Values from experiment

Experiments find that Cs2SiF6 (Fm-3m, Z = 4) has a conventional cell volume of 702.6 Å³.
Experiments find that RbZn13 (Fm-3c, 112 atoms per cell) has a conventional cell volume of 1931 Å³.
Experiment gives CsHoZnTe3 (Cmcm, 24 atoms per cell, 153 K, X-ray diffraction) a conventional cell volume of 847.5 Å³.
Experiment gives SiC (6H, P63mc, 12 atoms per cell) a conventional cell volume of 124.2 Å³.